Experimentally, NiSe2 (Pa-3) has a Sommerfeld coefficient of 8.49 mJ/(mol K²) (by heat capacity).
Q: What does r²SCAN+DMFT at 600 K with a fixed double counting, paramagnetic give for nickel diselenide (NiSe2) (No. 62) (double counting: fixed, bands: r2scan, kelvin: 600)?
A: The DMFT gap in the paramagnetic phase is 0.0 eV, the DMFT mass enhancement 1/Z is 1.33, the DMFT Sommerfeld coefficient per mole of formula units is 4.9 mJ/(mol K²), the largest persistent on-site moment along one axis in the paramagnetic DMFT solution is 0.22 Bohr magnetons and the largest single-axis instantaneous local moment from dynamical mean-field theory is 1.10 Bohr magnetons.

Measurements on MnB2 (P6/mmm) find a band gap of 0 eV (a metal, no gap) and a Sommerfeld coefficient of 2.799 mJ/(mol K²).
Task: estimate the r²SCAN+DMFT at 600 K with a fixed double counting, paramagnetic result for ReB2-type manganese diboride (double counting: fixed, bands: r2scan, kelvin: 600).
Answer: DMFT gap in the paramagnetic phase 0.0 eV, DMFT mass enhancement 1/Z 1.32, DMFT Sommerfeld coefficient per mole of formula units 2.7 mJ/(mol K²), largest persistent on-site moment along one axis in the paramagnetic DMFT solution 0.14 Bohr magnetons and largest single-axis instantaneous local moment from dynamical mean-field theory 1.83 Bohr magnetons

When TiB2 (P6/mmm) is measured, the band gap is 0 eV (a metal, no gap) and the Sommerfeld coefficient is 1.401 mJ/(mol K²).
Task: estimate the PBEsol+DMFT at 600 K with a fixed double counting, paramagnetic result for hexagonal titanium diboride.
Answer: DMFT gap in the paramagnetic phase 0.0 eV, DMFT mass enhancement 1/Z 1.11, DMFT Sommerfeld coefficient per mole of formula units 1.1 mJ/(mol K²), largest single-axis instantaneous local moment from dynamical mean-field theory 1.56 Bohr magnetons and largest persistent on-site moment along one axis in the paramagnetic DMFT solution 0.04 Bohr magnetons

Measurements on Cr2GeC (Cr2AlC type, P63/mmc) find a band gap of 0 eV (a metal, no gap) and a Sommerfeld coefficient of 26.12 mJ/(mol K²) (specific heat).
Task: estimate the PBEsol+DMFT at 600 K with a fixed double counting, paramagnetic result for chromium germanium carbide MAX phase (double counting: fixed, bands: pbesol, kelvin: 600).
Answer: DMFT gap in the paramagnetic phase 0.0 eV, DMFT mass enhancement 1/Z 1.80, DMFT Sommerfeld coefficient per mole of formula units 17.4 mJ/(mol K²), largest persistent on-site moment along one axis in the paramagnetic DMFT solution 0.70 Bohr magnetons and largest single-axis instantaneous local moment from dynamical mean-field theory 2.10 Bohr magnetons

In the lab, Mo2C (Pbcn) shows a band gap of 0 eV (a metal, no gap) and a Sommerfeld coefficient of 6.81 mJ/(mol K²) (alpha-Mo2C, orthorhombic, polycrystal, nominal composition Mo0.65C0.35, calorimetry).
Task: estimate the r²SCAN+DMFT at 600 K with a fixed double counting, paramagnetic result for dimolybdenum carbide (Mo2C) (No. 60).
Answer: DMFT gap in the paramagnetic phase 0.0 eV, DMFT mass enhancement 1/Z 1.11, DMFT Sommerfeld coefficient per mole of formula units 3.9 mJ/(mol K²), DMFT instantaneous local magnetic moment 1.743 Bohr magnetons and DMFT persistent local moment 0.10 Bohr magnetons

In experiments on NbC0.5 (alloy, orthorhombic), the band gap is 0 eV (a metal, no gap) and the Sommerfeld coefficient is 0.839 mJ/(mol K²).
Task: estimate the PBEsol+DMFT at 600 K with a fixed double counting, paramagnetic result for niobium subcarbide (Nb2C) (No. 60).
Answer: DMFT gap in the paramagnetic phase 0.0 eV, DMFT mass enhancement 1/Z 1.08, DMFT Sommerfeld coefficient per mole of formula units 3.4 mJ/(mol K²), largest single-axis instantaneous local moment from dynamical mean-field theory 1.69 Bohr magnetons and largest persistent on-site moment along one axis in the paramagnetic DMFT solution 0.04 Bohr magnetons

In the lab, CoSi (P213) shows a Sommerfeld coefficient of 1.1 mJ/(mol K²) (B20).
Q: What does r²SCAN+DMFT at 600 K with a fixed double counting, paramagnetic give for FeSi-type cobalt monosilicide?
A: The DMFT gap in the paramagnetic phase is 0.0 eV, the DMFT mass enhancement 1/Z is 1.28, the DMFT Sommerfeld coefficient per mole of formula units is 0.9 mJ/(mol K²), the largest single-axis instantaneous local moment from dynamical mean-field theory is 1.28 Bohr magnetons and the largest persistent on-site moment along one axis in the paramagnetic DMFT solution is 0.07 Bohr magnetons.

Measurements on Mn2B (phase not stated) find a band gap of 0 eV (a metal, no gap) and a Sommerfeld coefficient of 13.761 mJ/(mol K²).
Q: What does PBEsol+DMFT at 600 K with a fixed double counting, paramagnetic give for tetragonal Mn2B (I4/mcm) (double counting: fixed, bands: pbesol, kelvin: 600)?
A: The DMFT gap in the paramagnetic phase is 0.0 eV, the DMFT mass enhancement 1/Z is 1.75, the DMFT Sommerfeld coefficient per mole of formula units is 10.3 mJ/(mol K²), the largest persistent on-site moment along one axis in the paramagnetic DMFT solution is 0.61 Bohr magnetons and the largest single-axis instantaneous local moment from dynamical mean-field theory is 2.10 Bohr magnetons.

When TiSi2 (Fddd) is measured, the band gap is 0 eV (a metal, no gap) and the Sommerfeld coefficient is 3.36 mJ/(mol K²) (face-centred orthorhombic, single crystal, low-temperature heat capacity).
Task: estimate the PBEsol+DMFT at 600 K with a fixed double counting, paramagnetic result for C54 TiSi2 (Fddd).
Answer: DMFT gap in the paramagnetic phase 0.0 eV, DMFT mass enhancement 1/Z 1.11, DMFT Sommerfeld coefficient per mole of formula units 2.9 mJ/(mol K²), largest single-axis instantaneous local moment from dynamical mean-field theory 1.64 Bohr magnetons and largest persistent on-site moment along one axis in the paramagnetic DMFT solution 0.07 Bohr magnetons

In the lab, CuTi2S4 (Fd-3m) shows a band gap of 0 eV (a metal, no gap) and a Sommerfeld coefficient of 23.87 mJ/(mol K²) (below 10 K, by relaxation calorimetry, on a polycrystal).
Q: What does PBEsol+DMFT at 600 K with a fixed double counting, paramagnetic give for thiospinel CuTi2S4 (No. 227) (double counting: fixed, kelvin: 600)?
A: The DMFT gap in the paramagnetic phase is 0.0 eV, the DMFT mass enhancement 1/Z is 1.30, the DMFT Sommerfeld coefficient per mole of formula units is 16.2 mJ/(mol K²), the largest persistent on-site moment along one axis in the paramagnetic DMFT solution is 0.20 Bohr magnetons and the largest single-axis instantaneous local moment from dynamical mean-field theory is 1.49 Bohr magnetons.

Measurements on CoB (Pnma) find a band gap of 0 eV (a metal, no gap) and a Sommerfeld coefficient of 0.66 mJ/(mol K²).
Q: What does r²SCAN+DMFT at 600 K with a fixed double counting, paramagnetic give for cobalt monoboride (CoB) (No. 141) (double counting: fixed, bands: r2scan, kelvin: 600)?
A: The DMFT gap in the paramagnetic phase is 0.0 eV, the DMFT mass enhancement 1/Z is 1.32, the DMFT Sommerfeld coefficient per mole of formula units is 3.5 mJ/(mol K²), the largest persistent on-site moment along one axis in the paramagnetic DMFT solution is 0.12 Bohr magnetons and the largest single-axis instantaneous local moment from dynamical mean-field theory is 1.39 Bohr magnetons.